Calculated properties

When InTeSe₃ [#11] is calculated with r²SCAN+rVV10, the states at the Fermi level per eV per atom of its element (In 5s) is 0.001, the states at the Fermi level per eV per atom of its element (In 5p) is 0.010, the states at the Fermi level per eV per atom of its element (Te 5s) is 0.001, the states at the Fermi level per eV per atom of its element (Te 5p) is 0.24 and the states at the Fermi level per eV per atom of its element (Se 4p) is 0.082. We ran r²SCAN+rVV10 with HSE06 band edges on F_S in CuScSb₂S₅ [#36] (Wyckoff position 4a (0, 0.15, 0.43)) and found that its zero phonon line (hole capture at charge -1) is 0.97 eV and its classical barrier to nonradiative capture (hole capture at charge -1) is 0.06 eV. When Li2O (Fm-3m) is measured, the electronic permittivity is 2.68 (infrared reflectivity). When antifluorite Li₂O is calculated with r2SCAN, the strongest Raman line is 546 cm-1, the strongest Raman line percent of area is 100, the strongest Raman line efficiency is 25 ×10⁻⁹ per cm per sr, the total Raman efficiency is 25 ×10⁻⁹ per cm per sr and the mean electronic permittivity is 2.74. We ran r²SCAN shifted to the HSE06 gap on Sr₆CeO₈ [#225] and found that its onset of direct absorption at 10 per μm is 5.31 eV, its direct absorption at 589 nm is 0.00 per μm and its efficiency of an ideal solar cell 0.5 μm thick by direct absorption is 0.0 %. When KAu2PSe4 [I222] (at 1.5 GPa) is calculated with PET-OMat-S (machine-learned potential), the lowest optical phonon at the zone centre (negative if imaginary) is 12.85 cm⁻¹. We ran r2SCAN on CaLa₂Ir₂ [#127] and found that its shear modulus is 23.0 GPa, its Young's modulus is 62.8 GPa, its Poisson ratio is 0.37, its density is 9.26 g/cm³, its hydrostatic bulk modulus is 77.9 GPa and its universal anisotropy index is 0.20. We ran r2SCAN on Lu₃ZnAs₃Te [#217] and found that its density is 8.19 g/cm³, its energy above competing phases is 141 meV/atom, its cohesive energy is 4.44 eV/atom and its states at Fermi level is 0.03 per eV per atom. We ran PET-OMAD-S (machine-learned potential) on LiCdAs [#186] and found that its lowest optical phonon at the zone centre (negative if imaginary) is 52.63 cm⁻¹.